* Bi6SbO12 (space group R-3): r2SCAN meta-GGA volume per atom 15 Å3/atom
* BaGeO₂S (space group Cmcm): r2SCAN meta-GGA volume per atom 20 Å3/atom
* CdCsLuTe₃ (space group Cmcm): r²SCAN with spin–orbit coupling σa/τ (undoped, 900 K) 0.00064 ×10¹⁸ per Ω m s, σb/τ (undoped, 900 K) 2.6e-05 ×10¹⁸ per Ω m s, intrinsic electrical conductivity in the c direction divided by the relaxation time at 900 K 0.00023 ×10¹⁸ per Ω m s
* InO₆SbV (space group C2/c): r²SCAN+U μ_V 0.81 μ_B
* Al₂BaO₁₄P₄ (space group P1̄), interstitial O (Oᵢ), growth conditions giving the lowest defect formation energy: r²SCAN with HSE06 band edges formation energy at the VBM for charge state +1 1.91 eV, formation energy at the VBM for charge state -1 5.45 eV, formation energy at the VBM for charge state -2 9.28 eV
* Al₃GaN₄ (space group P4̄3m), N on the Ga site (NGa): HSE06 hybrid DFT trap level Et − Ev (2+/+) 1.35 eV, trap depth Ec − Et (2+/+) 3.28 eV, trap level Et − Ev (+/0) 2.11 eV, trap depth Ec − Et (+/0) 2.52 eV, trap level Et − Ev (0/-) 2.98 eV, trap depth Ec − Et (0/-) 1.65 eV
* C₁₄H₁₈N₄O₄S₂ (space group P1̄): r²SCAN+rVV10 2p orbital population per C atom (occupied states) 2.8, occupied C 2p band center relative to the valence band maximum -4.93 eV, 1s orbital population per H atom (occupied states) 0.6, occupied H 1s band center relative to the valence band maximum -5.56 eV, 2p orbital population per O atom (occupied states) 4.6, occupied O 2p band center relative to the valence band maximum -3.83 eV
* BaMgMnS3 (space group Cmcm), at 300 K: r2SCAN meta-GGA grain-interior phonon thermal conductivity parallel to a at 100 nm grain size 1.7 W m-1 K-1, lattice thermal conductivity along the b axis within a single 100 nm grain 1.0 W m-1 K-1, grain-interior phonon thermal conductivity parallel to c at 100 nm grain size 1.1 W m-1 K-1
* Al₃MgZn₃ (space group P6₃/m): r2SCAN meta-GGA volume-normalised absorption cross-section of a small spherical particle in water over 400–700 nm 3.7 μm²/μm³, volume-normalised absorption cross-section of a small spherical particle in water over 700–1350 nm 1.1 μm²/μm³
* OsBe3 (space group I4/mmm): HSE06 hybrid DFT computed energy gap 0.5 eV
* Nb₆SnW (space group Pm3̄): r2SCAN meta-GGA (remark: metallic, and in good metals electrons carry most of the heat) ratio of bulk modulus to shear modulus 2.29, longitudinal sound velocity 5.52 km/s, transverse speed of sound 2.90 km/s, average sound speed v_avg 3.24 km/s, Debye temperature θD 368 K, amorphous limit of the lattice thermal conductivity 0.91 W m-1 K-1
* Ca₃In₂Mg (space group Cmmm): r2SCAN meta-GGA unscreened Drude plasma frequency ħω_p 5.46 eV, smallest eigenvalue of the unscreened plasma frequency tensor 5.30 eV, Q_LSP (−ε′/ε″) at 633 nm 0.25, solar absorptance of an opaque sample 36 %, visible transmittance T_vis at a film thickness of 10 nm 30 %, average imaginary part of the interband relative permittivity (800–2500 nm) 12
* Cr₃IrN (space group Pm3̄m): r2SCAN meta-GGA orbital-resolved DOS at EF for Cr 3d (eV⁻¹ per Cr atom) 0.65, orbital-resolved DOS at EF for Ir 5d (eV⁻¹ per Ir atom) 0.56, orbital-resolved DOS at EF for N 2p (eV⁻¹ per N atom) 0.20
* O₆PbSe₂ (space group P2₁/c): r2SCAN meta-GGA energy above the convex hull 94 meV per atom, cohesive energy (E_coh) 3.61 eV atom⁻¹, mass density 5.26 g/cm^3, formation energy E_f calculated with spin–orbit coupling (SOC) -0.804 eV atom⁻¹ [experiment: O6PbSe2 (monoclinic): density 5.461 g/cm³ (X-ray diffraction)]
* Cl₈Mn₃Na₂ (space group R3̄m), (112̄3) facet, top layer 0.5 Cl (out of 2 Cl), then half a plane of Mn, 1.5 Cl (out of 2 Cl) and Cl, from the bulk band edges: r²SCAN+U surface IP 7.1 eV
* Ca3FeScSi3O12 (space group Ia-3): r²SCAN+U 3d orbital population per Fe atom (occupied states) 5.6, occupied Fe 3d band center relative to the valence band maximum -5.51 eV, 3d orbital population per Sc atom (occupied states) 1.2, occupied Sc 3d band center relative to the valence band maximum -2.91 eV, 3p orbital population per Si atom (occupied states) 0.9, occupied Si 3p band center relative to the valence band maximum -3.93 eV
* C₂HfNb₂ (space group C2/m), W atom occupying a Nb lattice site (WNb), 1 in every 14 substituted: HISS density of electronic states g(E) within roughly 0.4 eV on either side of the Fermi level 0.219 states/eV per atom
* TaRh3Zn2 (space group Cmmm): r2SCAN meta-GGA ρ × λ (worst axis) 36.1 ×10⁻¹⁶ Ω m²
* ZnS (space group R3m), +3% biaxial strain in the (0001) plane: rVV10 computed energy gap 1.6 eV [experiment: unstrained ZnS (phase not stated): band gap 3.68 eV (300 K, direct)]
* Be₃MgTe₆Zn₂ (space group I4̄2d), carriers: holes: HSE06 with spin-orbit coupling where it matters, at 300 K HSE06 density-of-states hole mass mdh 0.75 m_e
* Pb2AlTaO6 (space group Fm-3m): mBJ electron band mass 0.32 m_e
* CsAcSnS4 (space group P21/m): r²SCAN+rVV10 electron density-of-states effective mass 1.1 m_e, conduction-band effective DOS at room temperature 2.7e+19 cm⁻³, ΔE to next CB 0.09 eV, mh 0.79 m_e, effective hole mass for density of states calculations 2.1 m_e, Nv at room temperature 7.8e+19 cm⁻³
* AsBi₃Se₃ (space group P2₁/m), electrons in the conduction band: r²SCAN with spin–orbit coupling (remark: The undoped crystal's own electrons and holes change the coefficient by 10 μV/K or more up to 10¹⁹ per cm³ at 300 K, up to 10¹⁹ at 600 K and up to 10²⁰ at 900 K, and the second set's often at heavier doping and lower temperature too. Those values hang on the gap, and on giving electrons and holes the same relaxation time. r2SCAN usually makes a gap too narrow. HSE06 gives these bands a gap of 0.04 eV) Seebeck coefficient α for a doping density of 1e+18/cm³ at 600 K -43 uV/K, Seebeck coefficient α for a doping density of 1e+19/cm³ at 600 K -93 uV/K, Seebeck coefficient α for a doping density of 1e+20/cm³ at 600 K -137 uV/K, Seebeck coefficient α for a doping density of 1e+21/cm³ at 600 K -61 uV/K
* Ag₂BaF₆Pd (space group C2/m), Ba on the Ag site (BaAg): r²SCAN with HSE06 band edges (remark: further charges may be stable) ZPL for capture of a valence-band hole (initial charge state 0) 1.70 eV, classical nonradiative hole-trapping barrier (defect charge 0 before capture) 0.03 eV
* Ba₃Nb₂O₉Sr (space group P6₃/m): HSE06 hybrid DFT magnetization M 0.0 Bohr magnetons per atom
* AuSn (space group Fddd): r2SCAN meta-GGA real part of the dielectric constant at a wavelength of 633 nm -25, imaginary part of the dielectric constant at a wavelength of 633 nm 21
* tetragonal BaTiO₃(100) on LiAlGe(110): r²SCAN+rVV10 W_sep 1.22 J/m^2, smallest cross-interface atomic separation 1.89 angstrom, interface dipole potential step ΔV -0.12 eV
* Bi₃GaO₆ (space group Cmc2₁): r2SCAN meta-GGA directionally averaged high-frequency permittivity 5.62
* Al₂Ir (space group Cmcm), (001) facet, t_film = 12.4 Å: DFT (PBEsol) E_surf 1.9 J/m^2
* Ba₅Bi₂OTe (space group P4/mmm): HSE06 hybrid DFT computed energy gap 1.0 eV
* HfAuB (space group Cmcm): r2SCAN meta-GGA unscreened Drude plasma frequency ħω_p 4.45 eV, smallest eigenvalue of the unscreened plasma frequency tensor 2.26 eV, lowest-energy plasmon 16.36 eV, solar absorptance of an opaque sample 49 %, visible transmittance T_vis at a film thickness of 10 nm 28 %, width of the photon-energy range with hyperbolic dispersion 0.15 eV
* AlTi4N3 (space group P63/mmc): r²SCAN+rVV10 shear modulus of elasticity 166 GPa, E 397 GPa [experiment: shear modulus 127 GPa (polycrystal, 295 K, ultrasonic pulse-echo), Young's modulus 310 GPa (polycrystal, less than 1 vol% TiN)]